We ran DFT (r2SCAN) on Nb₃Pt in #225 and found that its bulk modulus is 210 GPa.

We ran DFT (PBEsol) on Ba₂LaTaO₆ in #12 (-3% biaxial strain in the (001) plane) and found that its lowest optical phonon at the zone centre (negative if imaginary) is 95.01 cm⁻¹, its mean electronic relative permittivity is 4.783 and its long-wavelength refractive index (mean over directions) is 2.187.

We ran DFT (LDA) on D03 Cu₃Al (+1% uniaxial strain along [001]) (remark: doubtful: the k-mesh, or the interpolation on it, may be too coarse) and found that its energy relative to the unstrained cell is 0.320 meV/atom and its uniaxial stress, positive in tension is 0.438 GPa.

When ThSi2-type YSi₂ is calculated with DFT (PBEsol), the volume is 19 Å³ per atom. In the lab, YSi2 (P6/mmm) shows a volume of 17.71 Å³/atom (diffraction).

When Mg₂IrAg in #123 is calculated with DFT (r2SCAN), the permittivity at 633 nm (ε1) is -10 and the permittivity at 633 nm (ε2) is 18.

When LiMnRhO₄ in #152 is calculated with r2SCAN+U (remark: the magnetic order is undecided), the net moment is 0.3 μB per atom.

We ran DFT (r2SCAN) on Hf₆MoIr₅ in #65 and found that its mean Bader charge (Hf) is 1.68 e, its mean Bader charge (Mo) is -0.76 e and its mean Bader charge (Ir) is -1.86 e.

We ran DFT (r2SCAN) on Zr₅Ru₄Ir in #123 and found that its permittivity at 633 nm (ε1) is 2.1 and its permittivity at 633 nm (ε2) is 20.

We ran r2SCAN+rVV10 on hexagonal Ti₂GaC(0001)/cubic zinc gallate (111) and found that its shortest distance across is 2.06 Å and its interface dipole is 2.84 eV.

We ran hybrid DFT (HSE06) on BSe in #160 and found that its calculated band gap is 2.6 eV.

When WRhPt14 in P4/mmm is calculated with DFT (r2SCAN), the lattice constant a is 5.578 Å and the lattice constant c is 7.810 Å.

When NaAg₃ZrSe₄ in #215 is calculated with PET-OMAD-S (machine-learned potential), the longitudinal speed of sound in a polycrystal is 2.954 km/s, the transverse speed of sound in a polycrystal is 1.271 km/s and the elastic Debye temperature is 142.8 K.

We ran MACE-MPA-0 (machine-learned potential) on Y₄Au₄SiGe₃ in #8 (-2.4% biaxial strain in the (010) plane) and found that its volume is 20 Å³ per atom.

When Ra2CuO3 in Immm is calculated with r2SCAN+U, the energy of formation is -2.1 eV per atom.

We ran DD-RSH-CAM on Cl on S's site in AgCu2PS4 in Pmn21 (site 4b at 0.22 0.66 0.63) (remark: further charges may be stable) and found that its transition level above valence band (+1/-1) is 1.42 eV and its transition level below conduction band (+1/-1) is 1.44 eV.

We ran HSE06 with spin–orbit coupling on electrons in ZrGeTe3Se in Cmc21 and found that its Seebeck coefficient at 900 K (doping 1e+18 per cm³) is -404 μV/K, its Seebeck coefficient at 900 K (doping 1e+19 per cm³) is -448 μV/K, its Seebeck coefficient at 900 K (doping 1e+20 per cm³) is -259 μV/K and its Seebeck coefficient at 900 K (doping 1e+21 per cm³) is -89 μV/K.

We ran DFT (r2SCAN) on BaY2O4 in Cmcm (on the lattice of BaLa2O4) and found that its lowest optical phonon at the zone centre (negative if imaginary) is -121.9 cm⁻¹.

We ran DFT (PBEsol) on a platinum-on-palladium substitution (site 3 of 3) in Sr₂Pd₄Ge₃Si in #115 (1 in 16) and found that its density of states within about 0.4 eV of the Fermi level is 0.508 states/eV per atom.

When interstitial H in AlSiP3 in Pnma (in the growth that favours it most) is calculated with r2SCAN with HSE06 band edges, the formation energy with Fermi level in mid gap is 1.40 eV.

We ran DFT (PBEsol) on ZnWO₄ in #13 (+2.4% uniaxial strain along [001], other dimensions held) and found that its lowest optical phonon at the zone centre (negative if imaginary) is 80.63 cm⁻¹, its mean electronic relative permittivity is 5.415 and its long-wavelength refractive index (mean over directions) is 2.327. Measurements on unstrained ZnWO4 (P2/c) find a refractive index of 2.19 (single crystal, at 633 nm).

We ran DFT (r2SCAN) on Y₃MgAl₂ in #123 and found that its resistivity times mean free path along worst axis is 37.2 ×10⁻¹⁶ Ω m².

We ran DFT (PBEsol) on a chromium-on-tungsten substitution in Ta₂WMn in #225 (25% Cr) and found that its density of states within about 0.4 eV of the Fermi level is 0.681 states/eV per atom.

When Mn2Mo2Cr3Ru in Pmmm (at 9 GPa) is calculated with DFT (LDA), the calculated band gap is 0.0 eV.

When LaPdIn₄ (100) in #63 is calculated with RPBE, the surface energy is 0.6 J/m².